First-principles data

K₃GdBr₃Cl₃ (space group No. 146)
functional: an estimate of Ce³⁺'s light (r²SCAN+U ΔSCF and a learned potential's force constants)
Ce(III) luminescence Stokes shift (est.): 0.14 eV
estimated PL linewidth of each Ce(III) doublet component at T = 300 K: 145 meV